Simulation summary

At the r2SCAN meta-GGA level, CuAg8 (space group I4/mmm, #139) shows a (ρλ)_max (worst transport axis) of 9.51 ×10⁻¹⁶ Ω m².

At the r2SCAN meta-GGA level, NiP4 (space group C2/m, #12) shows a wavelength of the dip in reflectivity of 450 nm and a reflectance at the dip of 39 %.

According to r2SCAN meta-GGA, Ru2Rh3Pt4 (space group C2/m, #12) has a total DOS at the Fermi energy calculated with SOC of 1.18 per eV per atom and an atomisation energy per atom including spin-orbit effects of 5.43 eV/atom.

At the r2SCAN meta-GGA level, CsRb3Mg2Pb2 (space group Pm) shows a mean phonon frequency of 81 cm⁻¹, an equivalent Debye temperature for the first phonon frequency moment of 155 K, a largest phonon band gap of 88 cm⁻¹, a ZPE of 15.0 meV per atom and a specific heat at constant volume at 298 K of 0.229 J/(g K).

At the SevenNet-0 (machine-learned potential) level, CrSi2 (chromium disilicide) (space group Fddd, #70) shows a K0 of 187 GPa. In the lab, CrSi2 (P6222) shows a bulk modulus of 172 GPa (single crystal).

At the r2SCAN shifted to the HSE06 gap level, Nb2RuPdSn2 (space group I-42d) shows a calculated energy difference ΔE (absorption onset minus band gap) of 0.54 eV, an optical absorption edge at 10 μm⁻¹ (direct transitions only) of 1.75 eV, a direct-transition absorption coefficient α(589 nm) of 67 per μm and an ideal solar conversion efficiency of a 0.5 micron thick PV cell without phonon-assisted absorption of 18.4 %.

According to r2SCAN + SOC, (CNS3Br)(AsF6) (space group P-1, #2) has a spin splitting of the valence band of 0.00 meV, a valence-band spin-splitting strength αv of 0.00 eV Å, a SOC-induced conduction-band spin splitting of 0.00 meV and a conduction-band spin-splitting coefficient α of 0.00 eV Å.

According to r2SCAN meta-GGA, TlCaHfF7 (space group Cmcm, #63) has a distance to the convex hull of 0.0 meV per atom, an energy of cohesion of 5.41 eV/atom, a density of 5.69 g/cm3 and a formation energy per atom including spin-orbit coupling of -3.717 eV/atom.

According to r2SCAN+rVV10 with HSE06 band edges, GaN(100) [F-43m] on a KMgF3(100) [Pm-3m] substrate, fit 2 has a valence band offset of GaN with respect to KMgF3 of 3.68 eV and a conduction band offset of GaN with respect to KMgF3 of -3.12 eV.

According to DFT (PBEsol), Sc4Au2TlCd (space group P4/mmm, #123) (superlattice with 1/1 periodicity) has an atomic volume of 20.4 Å³/atom.

According to optB86b-vdW, Ba3Sr4O7 (space group Immm, #71) (under uniaxial strain of -2.4% in the [001] direction) has a calculated E_gap of 2.47 eV.

At the r2SCAN meta-GGA level, Sc3O3(AsO4) (space group R3m, #160) shows a distance to the convex hull of 61 meV per atom, an energy of cohesion of 6.21 eV/atom and a density of 3.57 g/cm3.

At the r2SCAN+U level, Ca2MnNpO6 (space group R-3) shows a minimum Np–O interatomic distance of 2.08 Å, a minimum Mn–O interatomic distance of 2.13 Å and a minimum Ca–O interatomic distance of 2.32 Å.

According to r2SCAN meta-GGA, Ca2AuO2I (space group R-3m, #166) has a hole conductivity effective mass (directional harmonic mean) of 0.587 m0, a G_VRH of 23.20 GPa, an aggregate Young's modulus Y (VRH) of 61.42 GPa, an elastic stiffness constant C11 of 99.67 GPa and an elastic stiffness constant C12 of 45.16 GPa.

According to r2SCAN with HSE06 band edges, an O(i) center in M-type yttrium orthotantalate has a 0–0 transition energy for hole capture starting from charge state -1 of 2.93 eV, an E_rel (h⁺ capture at q = -1) of 2.08 eV, a mean phonon energy ħω for hole capture at q = -1 of 29 meV, a lower-bound estimate of the Huang–Rhys parameter S for hole trapping in charge state -1 of 71.0, a classical NMP hole-capture barrier (initial charge state -1) of 0.09 eV and a luminescence band maximum for radiative capture of a hole by the defect with charge -1 of 0.85 eV.

According to r2SCAN+rVV10, GaS2 (space group P-1, #2) (remark: without LO-TO splitting) has a top zone-centre optical mode of 472 cm⁻¹.

At the mBEEF level, CaPtPb2O6 (space group Cmmm, #65) (under 7.5 GPa pressure) shows an atomic volume of 13.5 Å³/atom.

According to r2SCAN shifted to the HSE06 gap, K4Al2Nb11O20F (space group I4/mmm, #139) has an ordinary refractive index at 589 nm of 2.23 and a refractive index nc at 589 nm of 3.76.

At the r2SCAN meta-GGA level, PtSi3P2 (space group P1, #1) shows an effective electron mass along a direction 43° from [010] of 0.14 m0, a me* at 36° from the ab-plane normal of 0.26 m0 and an effective electron mass at 37° to the b* axis of 1.6 m0.

At the r2SCAN meta-GGA level, Li2SeO4 (lithium selenate) (space group R-3, #148) shows an average volume of lithium atoms by Bader partitioning of 3.1 Å^3, an average volume of selenium atoms by Bader partitioning of 8.1 Å^3 and an average volume of oxygen atoms by Bader partitioning of 17.5 Å^3.

At the r2SCAN meta-GGA level, Sr2TiIrO6 (space group Fm-3m, #225) shows a minimum Ti–O interatomic distance of 1.94 Å, a minimum Ir–O interatomic distance of 1.98 Å and a minimum Sr–O interatomic distance of 2.77 Å.

At the r2SCAN meta-GGA level, Er (space group P63/mmc) shows an Er 5d electron count per atom (filled states) of 2.0 and an Er 5d-band center vs. EF (occupied states) of -1.08 eV.

According to r2SCAN meta-GGA, Pt3ZnB (space group C2/m, #12) has an atomic volume of 14.1 Å³/atom.

At the r2SCAN meta-GGA level, HfTi3TaN5 (space group Cm) shows a calculated E_gap of 0.00 eV.

At the r2SCAN+rVV10 level, PtCr2Te6 (space group P-31m, #162) shows a formation enthalpy of -0.37 eV/atom.

According to r2SCAN meta-GGA, LaPt (space group Pnma, #62) has a K0 of 90 GPa.

According to a thermal average over PBEsol's bands (fitted to HSE06's), Ag2Cu2TiS4 (space group I-42m, #121) (carriers: both) has a conduction-band conductivity mass m*σ based on HSE06 band energies of 0.491 m0.

According to r2SCAN meta-GGA, AlAsO4 (aluminum orthoarsenate) (space group I-4, #82) (300 K) has a cubic anharmonic force as a percentage of the harmonic force at classical thermal displacements of 14.

At the r2SCAN+rVV10 level, Cu2InGaTe2Se2 (space group C2, #5) shows a mean on-site force constant Φii of Cu of 64 N/m, a mean on-site force constant Φii of In of 128 N/m, a mean on-site force constant Φii of Ga of 131 N/m, a mean on-site force constant Φii of Te of 138 N/m and a mean on-site force constant Φii of Se of 126 N/m.

According to r2SCAN meta-GGA, CaIr2Zn3 (space group P6/mmm, #191) has an imaginary part of the dielectric constant due to interband transitions at 3 eV of 9.2 and an imaginary part of the dielectric constant due to interband transitions at 5 eV of 6.8.

At the r2SCAN meta-GGA level, YbSiF7 (space group P21, #4) shows a formation enthalpy of -3.73 eV/atom.

According to sX-LDA, Na3VTe4 (space group R3m) has an atomic volume of 28.7 Å³/atom.